Compound; Space group; Method; Result; experimental value
RhGeRuO6; P4_2nm; r2SCAN; "E above hull 47 meV per atom; E_coh per atom 4.92 eV per atom; DOS at the Fermi level 0.18 per eV per atom; unenhanced Sommerfeld coefficient γ 3.87 mJ/(mol K²); D_calc 6.81 g/cm^3"; -
Y3PdPtAgIn3; P-6; r2SCAN; "E above hull 0.0 meV per atom; E_coh per atom 4.44 eV per atom; DOS at the Fermi level 0.48 per eV per atom; unenhanced Sommerfeld coefficient γ 10.26 mJ/(mol K²); D_calc 8.52 g/cm^3; spin-orbit-corrected formation energy per atom -0.857 eV per atom"; -
CaY2Zn9; R-3m; r2SCAN; "E above hull 38 meV per atom; E_coh per atom 2.30 eV per atom; DOS at the Fermi level 0.50 per eV per atom; unenhanced Sommerfeld coefficient γ 14.2 mJ/(mol K²); D_calc 6.20 g/cm^3"; -
RhSbTe; P2_1/c; r2SCAN; "E above hull 0.0 meV per atom; E_coh per atom 3.98 eV per atom; DOS at the Fermi level 0.11 per eV per atom; unenhanced Sommerfeld coefficient γ 0.75 mJ/(mol K²); D_calc 8.42 g/cm^3; spin-orbit-corrected formation energy per atom -0.550 eV per atom"; RhSbTe (pyrite type): density = 8.96 g/cm³ (298 K, X-ray density)
NiPdZnIn; F-43m; r2SCAN; "E above hull 96 meV per atom; E_coh per atom 3.48 eV per atom; DOS at the Fermi level 0.43 per eV per atom; unenhanced Sommerfeld coefficient γ 4.08 mJ/(mol K²); D_calc 9.77 g/cm^3"; -
BaIn2Si2; Cmcm; r2SCAN; "E above hull 64 meV per atom; E_coh per atom 3.56 eV per atom; DOS at the Fermi level 0.19 per eV per atom; unenhanced Sommerfeld coefficient γ 2.20 mJ/(mol K²); D_calc 5.14 g/cm^3"; -
La2Fe4Co13; R3m; r2SCAN; "E above hull 100 meV per atom; E_coh per atom 4.64 eV per atom; DOS at the Fermi level 0.79 per eV per atom; unenhanced Sommerfeld coefficient γ 35.5 mJ/(mol K²); D_calc 8.19 g/cm^3"; -
Pd13Au3; Amm2; r2SCAN; "E above hull 11 meV per atom; E_coh per atom 4.00 eV per atom; DOS at the Fermi level 1.28 per eV per atom; unenhanced Sommerfeld coefficient γ 48.3 mJ/(mol K²); D_calc 13.28 g/cm^3; spin-orbit-corrected formation energy per atom -0.037 eV per atom"; -
BaAgAu2In; I-4m2; r2SCAN; "E above hull 28 meV per atom; E_coh per atom 3.38 eV per atom; DOS at the Fermi level 0.35 per eV per atom; unenhanced Sommerfeld coefficient γ 4.10 mJ/(mol K²); D_calc 9.94 g/cm^3; spin-orbit-corrected formation energy per atom -0.547 eV per atom"; -
Y2Co2SnSiC; Cm; r2SCAN; "E above hull 103 meV per atom; E_coh per atom 5.29 eV per atom; DOS at the Fermi level 0.49 per eV per atom; unenhanced Sommerfeld coefficient γ 8.19 mJ/(mol K²); D_calc 6.37 g/cm^3; spin-orbit-corrected formation energy per atom -0.538 eV per atom"; -
Ba2Rh3; P-3m1; r²SCAN+rVV10; "E above hull 67 meV per atom; E_coh per atom 4.50 eV per atom; DOS at the Fermi level 1.53 per eV per atom; unenhanced Sommerfeld coefficient γ 18.00 mJ/(mol K²); D_calc 6.21 g/cm^3"; -
YNi3Al2; P6/mmm; r2SCAN; "E above hull 0.0 meV per atom; E_coh per atom 4.82 eV per atom; DOS at the Fermi level 0.49 per eV per atom; unenhanced Sommerfeld coefficient γ 6.96 mJ/(mol K²); D_calc 5.99 g/cm^3"; -
Rh4PtB2; Ima2; r2SCAN; "E above hull 91 meV per atom; E_coh per atom 5.89 eV per atom; DOS at the Fermi level 0.99 per eV per atom; unenhanced Sommerfeld coefficient γ 16.38 mJ/(mol K²); D_calc 12.2 g/cm^3; spin-orbit-corrected formation energy per atom -0.199 eV per atom"; -
VCo4Pt; P6/mmm; r2SCAN; "E above hull 132 meV per atom; E_coh per atom 4.97 eV per atom; DOS at the Fermi level 0.78 per eV per atom; unenhanced Sommerfeld coefficient γ 11.04 mJ/(mol K²); D_calc 11.05 g/cm^3; spin-orbit-corrected formation energy per atom -0.092 eV per atom"; -
In4Se3S2; C2/m; r²SCAN+rVV10; "E above hull 57 meV per atom; E_coh per atom 3.41 eV per atom; DOS at the Fermi level 0.22 per eV per atom; unenhanced Sommerfeld coefficient γ 4.59 mJ/(mol K²); D_calc 5.76 g/cm^3"; -
TiMnCoRh; F-43m; r2SCAN; "E above hull 30 meV per atom; E_coh per atom 5.06 eV per atom; DOS at the Fermi level 0.39 per eV per atom; unenhanced Sommerfeld coefficient γ 3.72 mJ/(mol K²); D_calc 8.10 g/cm^3"; -
Ag4Al3; Cm; r2SCAN; "E above hull 29 meV per atom; E_coh per atom 3.20 eV per atom; DOS at the Fermi level 0.32 per eV per atom; unenhanced Sommerfeld coefficient γ 5.32 mJ/(mol K²); D_calc 7.39 g/cm^3"; -
CaIrPN; P4/nmm; r2SCAN; "E above hull 0.0 meV per atom; E_coh per atom 5.50 eV per atom; DOS at the Fermi level 0.15 per eV per atom; unenhanced Sommerfeld coefficient γ 1.44 mJ/(mol K²); D_calc 7.61 g/cm^3; spin-orbit-corrected formation energy per atom -1.139 eV per atom"; -
Ce6PSe3S2; C2/m; r2SCAN; "E above hull 0.0 meV per atom; E_coh per atom 5.58 eV per atom; DOS at the Fermi level 0.68 per eV per atom; unenhanced Sommerfeld coefficient γ 19.2 mJ/(mol K²); D_calc 6.16 g/cm^3"; -
BaMgAgGa2; Imm2; r2SCAN; "E above hull 66 meV per atom; E_coh per atom 2.82 eV per atom; DOS at the Fermi level 0.50 per eV per atom; unenhanced Sommerfeld coefficient γ 5.85 mJ/(mol K²); D_calc 5.63 g/cm^3"; -
Sc5Co2In2Ga; P4/mbm; r2SCAN; "E above hull 119 meV per atom; E_coh per atom 4.12 eV per atom; DOS at the Fermi level 0.57 per eV per atom; unenhanced Sommerfeld coefficient γ 13.4 mJ/(mol K²); D_calc 5.48 g/cm^3"; -
BaCoSi; P4/nmm; r²SCAN+rVV10; "E above hull 0.0 meV per atom; E_coh per atom 4.42 eV per atom; DOS at the Fermi level 0.44 per eV per atom; unenhanced Sommerfeld coefficient γ 3.12 mJ/(mol K²); D_calc 4.90 g/cm^3"; -
antiperovskite Ti3AlC; -; r2SCAN; "E above hull 0.0 meV per atom; E_coh per atom 5.72 eV per atom; DOS at the Fermi level 0.53 per eV per atom; unenhanced Sommerfeld coefficient γ 6.20 mJ/(mol K²); D_calc 4.19 g/cm^3"; -
Sc4Ni2InGe4; C2/m; r2SCAN; "E above hull 0.0 meV per atom; E_coh per atom 4.74 eV per atom; DOS at the Fermi level 0.28 per eV per atom; unenhanced Sommerfeld coefficient γ 7.2 mJ/(mol K²); D_calc 6.13 g/cm^3"; -
Mg8Au3Bi2; Cmmm; r2SCAN; "E above hull 39 meV per atom; E_coh per atom 2.61 eV per atom; DOS at the Fermi level 0.22 per eV per atom; unenhanced Sommerfeld coefficient γ 6.6 mJ/(mol K²); D_calc 6.68 g/cm^3; spin-orbit-corrected formation energy per atom -0.422 eV per atom"; -
Ca3MgPt3; Cmcm; r2SCAN; "E above hull 0.0 meV per atom; E_coh per atom 4.52 eV per atom; DOS at the Fermi level 0.35 per eV per atom; unenhanced Sommerfeld coefficient γ 5.81 mJ/(mol K²); D_calc 7.72 g/cm^3; spin-orbit-corrected formation energy per atom -0.914 eV per atom"; -
Ba2MnS4; I4/mmm; r²SCAN+rVV10; "E above hull 57 meV per atom; E_coh per atom 4.62 eV per atom; DOS at the Fermi level 0.63 per eV per atom; unenhanced Sommerfeld coefficient γ 10.43 mJ/(mol K²); D_calc 4.42 g/cm^3"; -
Ru2CrAl; P4/mmm; r2SCAN; "E above hull 0.0 meV per atom; E_coh per atom 5.29 eV per atom; DOS at the Fermi level 0.44 per eV per atom; unenhanced Sommerfeld coefficient γ 4.16 mJ/(mol K²); D_calc 8.91 g/cm^3"; -
Y5ScAl4; P4/mmm; r2SCAN; "E above hull 58 meV per atom; E_coh per atom 4.25 eV per atom; DOS at the Fermi level 0.38 per eV per atom; unenhanced Sommerfeld coefficient γ 9.0 mJ/(mol K²); D_calc 4.02 g/cm^3"; -
Cu5Zn5Ga2; R-3m; r2SCAN; "E above hull 65 meV per atom; E_coh per atom 2.77 eV per atom; DOS at the Fermi level 0.21 per eV per atom; unenhanced Sommerfeld coefficient γ 5.9 mJ/(mol K²); D_calc 7.94 g/cm^3"; -
Y5Sn3; P63/mcm; r2SCAN; "E above hull 0.0 meV per atom; E_coh per atom 4.66 eV per atom; DOS at the Fermi level 0.51 per eV per atom; unenhanced Sommerfeld coefficient γ 9.52 mJ/(mol K²); D_calc 5.80 g/cm^3; spin-orbit-corrected formation energy per atom -0.868 eV per atom"; formation enthalpy = -582.4 kJ/mol, or -0.7545 eV/atom (calorimetry)
Ba2SrIr; Cmcm; r²SCAN+rVV10; "E above hull 62 meV per atom; E_coh per atom 3.63 eV per atom; DOS at the Fermi level 0.63 per eV per atom; unenhanced Sommerfeld coefficient γ 5.92 mJ/(mol K²); D_calc 5.87 g/cm^3; spin-orbit-corrected formation energy per atom -0.110 eV per atom"; -